Simulation summary

triclinic C16H8S4Se4 [P-1, no. 2] was studied in r²SCAN+rVV10, where its V/N equals 14.6 Å³ per atom. When it is measured, the volume is 15.25 Å³/atom (293 K, diffraction). orthorhombic HfWB2 [Amm2, no. 38] was studied in PET-OMat-S (machine-learned potential), where its V/N equals 11.5 Å³ per atom. Within r²SCAN+SOC, cubic SrGeF6 [Fm-3m, no. 225] (ε_biax = -2.4% in the (111) plane) is found to have a V/N of 18.4 Å³ per atom. trigonal Te was studied in DFT (PBEsol), where its V/N equals 32.0 Å³ per atom. Measurements on Te (P3121) find a volume of 33.77 Å³/atom (diffraction). Within optB88-vdW, tetragonal HfTi2Al4 [I4/mmm, no. 139] is found to have a V/N of 17.1 Å³ per atom. orthorhombic Bi2O2S [Pnnm, no. 58] was studied in r²SCAN+rVV10, where its V/N equals 17.7 Å³ per atom. Within DFT (PBEsol), NaAg3HfSe4 [P-43m] is found to have a V/N of 26.8 Å³ per atom. Within HSE06 hybrid DFT, BaNiPdP4 [I-4m2] (-0.5% uniaxial strain along [100]) is found to have a V/N of 18.5 Å³ per atom. Within r²SCAN+rVV10, rock-salt AlP [Fm-3m] is found to have a V/N of 16.0 Å³ per atom. rhombohedral RbTlSe [R3m, no. 160] was studied in r²SCAN+D3(BJ)-ATM, where its V/N equals 36.6 Å³ per atom. Within r²SCAN+rVV10, triclinic C6H4BaN2O5 [P-1, no. 2] is found to have a V/N of 11.3 Å³ per atom. Experimentally, it has a volume of 11.75 Å³/atom (295 K, diffraction). Within r2SCAN meta-GGA, tetragonal MoGe2 (ε_biax = -1.2% in the (100) plane) is found to have a V/N of 14.8 Å³ per atom. Measurements on unstrained MoGe2 (Pnma) find a volume of 15.65 Å³/atom (diffraction). triclinic NbSiO4 [P1, no. 1] was studied in r2SCAN meta-GGA, where its V/N equals 13.7 Å³ per atom. Within r2SCAN meta-GGA, TaNb6Pd [Pm-3] is found to have a V/N of 17.9 Å³ per atom. Within r2SCAN meta-GGA, monoclinic YScBi2O8 [P2, no. 3] is found to have a V/N of 13.2 Å³ per atom. monoclinic Cr2Pd8Cu [C2/m, no. 12] was studied in r2SCAN meta-GGA, where its V/N equals 14.5 Å³ per atom. Ti3InN [Pm-3m] (+1.2% biaxial strain in the (111) plane) was studied in DFT (PBEsol), where its V/N equals 14.5 Å³ per atom. Within PET-OMat-S (machine-learned potential), monoclinic Mo5Ni2 [C2/m, no. 12] is found to have a V/N of 14.5 Å³ per atom. tetragonal La2CuMnAsO2Te [P4/nmm, no. 129] was studied in r2SCAN meta-GGA, where its V/N equals 19.9 Å³ per atom. Within PET-OMat-S+D3(BJ) (machine-learned potential), Mg3Zn3S2Te4 [P1] is found to have a V/N of 26.9 Å³ per atom. Within r²SCAN+rVV10, monoclinic C6H6N4O3Pb [P21/c, no. 14] is found to have a V/N of 10.1 Å³ per atom. In experiments on it, the volume is 10.72 Å³/atom (298 K, diffraction). Sr2CuNSe [P4/mmm] was studied in r2SCAN meta-GGA, where its V/N equals 21.2 Å³ per atom. Within r²SCAN+rVV10, monoclinic CrHfSe4 [C2/m, no. 12] is found to have a V/N of 23.2 Å³ per atom. Within r2SCAN meta-GGA, hexagonal Ag5Au [P-62m, no. 189] is found to have a V/N of 17.4 Å³ per atom. Within r2SCAN meta-GGA, orthorhombic Sr5Ge2N6 [P212121, no. 19] is found to have a V/N of 17.3 Å³ per atom. Within r²SCAN+D3(BJ)-ATM, triclinic C16H20S2 [P-1, no. 2] is found to have a V/N of 9.2 Å³ per atom. Within DFT (PBEsol), tetragonal LiTa2Ru3 [P4/mmm, no. 123] is found to have a V/N of 14.4 Å³ per atom. monoclinic Sr8AuIn2 [C2/m, no. 12] was studied in r2SCAN meta-GGA, where its V/N equals 39.8 Å³ per atom. triclinic ordered AuIn0.5Ga1.5 [P-1, no. 2] was studied in r2SCAN meta-GGA, where its V/N equals 19.4 Å³ per atom. Within r²SCAN+rVV10, BaYPdSe3 [Pnma] is found to have a V/N of 26.7 Å³ per atom. ZrMnGa2 [P4/mmm] was studied in r2SCAN meta-GGA, where its V/N equals 16.9 Å³ per atom. Within rVV10, trigonal SbI3 [P-31m, no. 162] is found to have a V/N of 41.5 Å³ per atom. When SbI3 (R-3) is measured, the volume is 42.20 Å³/atom (diffraction).